Computed values

the Y₂PtSi (010) surface (Amm2) (thickness t = 7.9 Å) was studied in r2SCAN, where its density of states within about 0.2 eV of the Fermi energy equals 0.756 states/eV per atom.
K₂RuO₃ (P6₃/m) was studied in r2SCAN, where its Ru-site Vzz equals -9.07 ×10²¹ V/m², its ruthenium electric field gradient (EFG) asymmetry parameter equals 0.00, its magnitude of CQ(Ru) equals 101 MHz, its position of the highest-frequency peak in the ruthenium NQR spectrum equals 30.3 MHz, its O-site Vzz equals 3.95 ×10²¹ V/m² and its oxygen electric field gradient (EFG) asymmetry parameter equals 0.24.
Within r2SCAN, the (Fe_{Ga}–S_{O}) defect complex in beta-Ga₂O₃ (remark: Fe_Ga–S_O(+5) may not be converged; Fe_Ga–S_O(+4) may not be converged; the host may rearrange around Fe_Ga–S_O(+5)) is found to have a (5+/4+) defect level above the top of the valence band of -0.37 eV.
HgZn₅S₃Se₃ (P3m1) was studied in PET-OMat-S+D3(BJ) (machine-learned potential), where its frequency of the lowest Γ-point optical mode (negative values denote imaginary frequencies) equals 25.42 cm^-1.
Within PBEsol, TiTaCr₄ (F4̄3m) (under biaxial strain of -2% in the (110) plane) (remark: without LO-TO splitting) is found to have a highest optical phonon frequency at Γ of 444 cm^-1.
Zn₂Ti₂O₅ (Pm) was studied in r²SCAN+U, where its E_form equals -2.5 eV per atom.
Zr₂CoPt (Amm2) was studied in r2SCAN, where its avg. Bader vol. (Zr) equals 14.2 Å^3, its avg. Bader vol. (Co) equals 18.8 Å^3 and its avg. Bader vol. (Pt) equals 24.4 Å^3.
La₃NiPt₂Sn₃ (P6̄2m) was studied in r2SCAN, where its 5d orbital population per Pt atom (occupied states) equals 8.9, its platinum 5d band centre (filled states only, Fermi level at zero) equals -3.55 eV, its 5s orbital population per Sn atom (occupied states) equals 1.4, its tin 5s band centre (filled states only, Fermi level at zero) equals -7.64 eV, its 5p orbital population per Sn atom (occupied states) equals 2.7 and its tin 5p band centre (filled states only, Fermi level at zero) equals -2.87 eV.
ordered CuGe₀.₇₅Si₀.₂₅O₃ (Pmm2) was studied in r²SCAN+rVV10, where its closest Si–O contact distance equals 1.62 Å, its closest Ge–O contact distance equals 1.74 Å and its closest Cu–O contact distance equals 1.92 Å.
ordered In₀.₄Al₀.₆N (R3m) (at p = 15 GPa) was studied in r2SCAN, where its εs equals 9.
K₂NaMnO₄ (Fddd) was studied in r²SCAN+U and HSE06, where its εs equals 9.
Within r2SCAN, URhSn (P6̄2m) is found to have a N_6d(EF) of U in states/(eV·U atom) of 0.29, a N_5f(EF) of U in states/(eV·U atom) of 1.69, a N_4d(EF) of Rh in states/(eV·Rh atom) of 0.22, a N_5s(EF) of Sn in states/(eV·Sn atom) of 0.014 and a N_5p(EF) of Sn in states/(eV·Sn atom) of 0.20.
Na₃NpO₄(OH)₂·2H₂O (P2₁/c) was studied in r²SCAN shifted to the HSE06 gap with spin–orbit coupling, where its refractive index at 589 nm in a direction 24° from the a axis equals 1.63, its refractive index at 589 nm for light polarized along b equals 1.77 and its n (λ = 589 nm, E at 47° to c) equals 1.80.
Within r²SCAN+rVV10, Tl₃AlBr₆ (Cmc2₁) is found to have a distance to the convex hull of 50 meV/atom, a crystal binding energy relative to isolated atoms of 3.03 eV per atom, a density of 5.08 g/cm³ and a SOC-corrected formation energy of -1.005 eV per atom.
TiGeF6 (R3) was studied in r2SCAN, where its E_form equals -3.1 eV per atom.
When CsEuBr3 (Pnma) is measured, the volume is 40.32 Å³/atom (299 K, diffraction). Within r²SCAN+rVV10, CsEuBr₃ (Pnma) is found to have a cell volume per atom of 39 Å3/atom.
Gd₃O₄Br (Cmcm) was studied in r2SCAN, where its closest Gd–O contact distance equals 2.20 Å and its closest Gd–Br contact distance equals 3.24 Å.
Within r²SCAN with HSE06 band edges, Beᵢ in LiBeN (P2₁/c) (at the chemical potential limit most favorable to the defect) is found to have a formation energy ΔEf with the Fermi level at the center of the bandgap of 1.39 eV.
Within r2SCAN, NbCo2Ir (Cmcm) is found to have a bulk elastic modulus of 219 GPa.
Within HSE06 with spin–orbit coupling, conduction electrons in ordered In₀.₅Al₀.₅O (R3̄m) is found to have a Seebeck coefficient S at T = 300 K and doping concentration 1e+18 cm⁻³ of -469 uV/K, a Seebeck coefficient S at T = 300 K and doping concentration 1e+19 cm⁻³ of -277 uV/K, a Seebeck coefficient S at T = 300 K and doping concentration 1e+20 cm⁻³ of -114 uV/K and a Seebeck coefficient S at T = 300 K and doping concentration 1e+21 cm⁻³ of -34 uV/K.
MgV₄Rh₅ (P4/mmm) was studied in r2SCAN, where its unscreened Drude plasma frequency ħω_p equals 4.62 eV, its unscreened plasma energy (minimum over polarisation directions) equals 3.66 eV, its lowest plasmon energy equals 10.76 eV, its −ε1/ε2 at 633 nm equals 0.07, its opaque-surface solar absorptance α_sol equals 35 % and its luminous transmittance of a 10 nm thick film equals 12 %.
Co₂Ge (Pnma) was studied in r²SCAN+DMFT at 600 K with a fixed double counting, where its relative resistivity variation (assumed scattering rate 1/τ → 0.1/τ) equals 56 %.
Within r2SCAN, Sc₂Au₃In (P3̄m1) is found to have a CIELAB lightness of 75, an a* value of 4, a CIELAB yellow-blue coordinate b* of 3 and a C* of 5.
Mn₂CrSi (Fm3̄m) was studied in r2SCAN, where its magnetic moment on the manganese atom equals 3.52 μ_B and its magnetic moment on the chromium atom equals -3.03 μ_B.